{"compound": "HfRh5", "space_group": "Cmmm", "system": "at 6 GPa", "method": "PBEsol", "theoretical band gap [eV]": 0.00}
{"compound": "intermetallic Y2Ru3Ir", "space_group": "P63/mmc, hexagonal", "method": "r2SCAN", "theoretical band gap [eV]": 0.00}
{"compound": "Pt", "space_group": "Fm-3m", "method": "GW (G0W0 from PBEsol)", "theoretical band gap [eV]": 0.00, "experiment": "band gap 0 eV (a metal, no gap)"}
{"compound": "B4N5Sc", "space_group": "I-4, tetragonal", "method": "DD-RSH-CAM", "theoretical band gap [eV]": 5.46}
{"compound": "Be7O11Si2", "space_group": "Pna21, orthorhombic", "method": "r2SCAN", "theoretical band gap [eV]": 7.14}
{"compound": "Hg2Mg2S3Se", "space_group": "Cmm2, orthorhombic", "method": "HSE06", "theoretical band gap [eV]": 1.86}
{"compound": "cesium lanthanum cadmium telluride (CsLaCdTe3)", "space_group": "Cmcm, orthorhombic", "system": "+1.5% uniaxial strain parallel to [100]", "method": "HSE06", "theoretical band gap [eV]": 2.51}
{"compound": "thallium silver thorium selenide (TlAgThSe3)", "space_group": "Cmcm, orthorhombic", "method": "HSE06", "theoretical band gap [eV]": 2.28}